Sc2RhAu6 [C2/m] by DFT (r2SCAN) => absorption cross section per unit volume of a small sphere in water from 400 to 700 nm 14 μm²/μm³, absorption cross section per unit volume of a small sphere in water from 700 to 1350 nm 5.5 μm²/μm³
ScTiGe [#139] by DFT (r2SCAN) => formation energy per atom -0.78 eV/atom
HoB4 [P4/mbm] by DFT (r2SCAN) => shear modulus μ 149 GPa, elastic modulus (E) 353 GPa, negative ratio of transverse to axial strain 0.19, crystal density 6.92 g cm⁻³, bulk modulus 187 GPa, universal anisotropy index (5G_V/G$_{R}$ + K$_{V}$/K$_{R}$ − 6) 0.46; vs expt.: density 6.87 g/cm³ (tetragonal, theoretical density), bulk modulus 195 GPa (powder, high-pressure X-ray diffraction)
CrB-type tantalum monoboride, Nb$_{Ta}$ defect, substituted fraction x = 1/14 by r2SCAN+D3(BJ) => mean density of states in a window of roughly ±0.4 eV centred on E$_{F}$ 0.198 states/eV per atom
Sr$_{2}$AlO$_{3}$H [#107], P = 3 GPa by DFT (r2SCAN) => lowest optical phonon frequency at Γ (imaginary shown as negative) 137.7 cm⁻¹, average high-frequency dielectric constant 3.556, mean long-wavelength refractive index 1.886, Δn (n$_{e}$ − n$_{o}$) 0.026
Sn$_{3}$Mg$_{3}$Se$_{5}$Te [#156] by DFT (r2SCAN) => lowest optical phonon frequency at Γ (imaginary shown as negative) -25.54 cm⁻¹
CaMgMo$_{2}$O$_{8}$ [#119] by DFT (r2SCAN) => average electron effective mass 1.50 m_e
Pd$_{5}$Si$_{2}$ [#15] by DFT (r2SCAN) => nearest-neighbour bond length d(Pd–Si) 2.35 Å
HgGa2Se2 [R-3m] by r2SCAN+rVV10 (remark: At 298 K the displacement of Hg is too large for harmonic theory to hold) => one-dimensional r.m.s. amplitude of vibration of mercury atoms at 0 K 0.073 Å, one-dimensional r.m.s. amplitude of vibration of gallium atoms at 0 K 0.046 Å, one-dimensional r.m.s. amplitude of vibration of selenium atoms at 0 K 0.045 Å
barium molybdate (001) (I4$_{1}$/a) with a PrPt$_{2}$ (100) (Fd-3m) overlayer by r2SCAN+rVV10 (remark: this method failed a lab check: work of separation) => work of interfacial separation 1.33 J/m^2
V$_{3}$W$_{2}$ [#139] by PET-OMat-S (machine-learned potential) => lowest optical phonon frequency at Γ (imaginary shown as negative) 83.00 cm⁻¹
Ca2NiO4 [I4/mmm], spins ferromagnetic by DFT (r2SCAN) => theoretical band gap E$_{g}$ 0.00 eV
NbV5Ru4 [P4/mmm] by DFT (r2SCAN) => average volume of niobium atoms by Bader partitioning 16.3 Å3, average volume of vanadium atoms by Bader partitioning 10.0 Å3, average volume of ruthenium atoms by Bader partitioning 18.0 Å3
Sb$_{3}$Ga$_{2}$P$_{2}$As$_{3}$ [#8] by DFT (r2SCAN) (remark: doubtful: it relaxed to a cell whose proportions differ from the given one's by over 8%) => mean atomic volume 28.4 A^3/atom
In0.375Ga0.625As/In0.6875Ga0.3125As0.0625P0.9375 on GaAs(001) by HSE06+SOC => conduction-band edge of In$_{0.6875}$Ga$_{0.3125}$As$_{0.0625}$P$_{0.9375}$ above that of In$_{0.375}$Ga$_{0.625}$As 0.283 eV, valence-band edge of In$_{0.375}$Ga$_{0.625}$As above that of In$_{0.6875}$Ga$_{0.3125}$As$_{0.0625}$P$_{0.9375}$ 0.480 eV, theoretical E$_{g}$(In$_{0.375}$Ga$_{0.625}$As) 0.823 eV, theoretical E$_{g}$(In$_{0.6875}$Ga$_{0.3125}$As$_{0.0625}$P$_{0.9375}$) 1.586 eV
Li$_{4}$NF [#166] by hybrid DFT (HSE06) => theoretical minimum direct energy gap 1.938 eV
monoclinic BaMo$_{2}$TeO$_{9}$, 300 K by DFT (r2SCAN) => lattice thermal conductivity 1.0 W m-1 K-1, phonon thermal conductivity of the isotopically pure crystal 1.0 W m-1 K-1, κ$_{L}$ at 100 nm grain size 0.93 W m-1 K-1, thermal diffusivity due to phonons 0.46 mm²/s, isochoric heat capacity per unit volume 2.20 MJ/(m³ K), heat-capacity-weighted anharmonic linewidth (% of frequency) 3.8
Pm-3m YZn(110) on F-43m SiC(110) by r2SCAN+rVV10 => smallest cross-interface atomic separation 2.28 Å, interfacial dipole -1.23 eV
Ca$_{2}$MnIr$_{4}$P$_{3}$ [#115] by r2SCAN+SOC => Mn orbital magnetic moment (spin quantization axis along c) 0.049 μB
C₇H₃BaNO₄ [C2/c] by r2SCAN+rVV10 => electron effective mass at 19° from the c axis 3.5 m_e, b-axis electron effective mass 9.1 m_e, electron eff. mass (19° off the (100) normal) 9.7 m_e
BaMgAu$_{2}$Al$_{2}$ [#164] by DFT-PBEsol => electron-phonon resistivity at 300 K 16.7 μΩ cm
LiNb$_{3}$O$_{8}$ (lithium triniobate) [#15] by DFT (r2SCAN) => hole effective mass m$_{h}$* at 6° from [100] 1.5 m_e, hole effective mass at 6° from the normal to the ab plane 4.3 m_e, effective mass of holes in the b direction 8.7 m_e
amorphous Hf49Ti23Zr16Sc12 oxide by r2SCAN+rVV10 (remark: a learned potential made the glass; this method failed its lab check; its conductivities tend to be low) => Allen–Feldman thermal conductivity κ$_{AF}$ at T = 600 K 1.07 W m-1 K-1
GeSn$_{6}$C [#160] by MACE-MPA-0 (machine-learned potential) => lowest optical phonon frequency at Γ (imaginary shown as negative) 20.51 cm⁻¹